Calculated properties

1. Be8HfTa3 in Fmmm: r2SCAN volume per atom 11.7 Å^3/atom
2. CaPd2AgZn2 in P-3m1: SevenNet-l3i5 (machine-learned potential) volume per atom 18.3 Å^3/atom
3. Sn3MoO6 in Pc: r2SCAN+rVV10 volume per atom 15.6 Å^3/atom
4. SrMgAl4 in P6/mmm, -2% uniaxial strain along [11-20]: mBEEF volume per atom 22.2 Å^3/atom
5. Ba2Ca2Cu3HgO8 (Hg1223) in P4/mmm: r2SCAN volume per atom 14.9 Å^3/atom
6. In6Ge2IrO8 in Fm-3m: r2SCAN volume per atom 15.2 Å^3/atom
7. C6H7Br2N in P21/c: r2SCAN+rVV10 volume per atom 11.9 Å^3/atom; vs experiment: volume 12.32 Å³/atom (133 K, diffraction)
8. W2TiSiC4 in P3m1: PET-MAD-S 1.6 (machine-learned potential) volume per atom 12.2 Å^3/atom
9. Ba4Mg4AlGa3 in I4mm, -0.75% uniaxial strain along [110]: r2SCAN volume per atom 30.8 Å^3/atom
10. BaYF5 in P4/mmm, -2.25% biaxial strain in the (001) plane: r2SCAN volume per atom 13.7 Å^3/atom
11. spinel cobalt rhodium oxide: r2SCAN+U volume per atom 11.1 Å^3/atom
12. Cd2HgSTe2 in Imm2: HISS volume per atom 31.3 Å^3/atom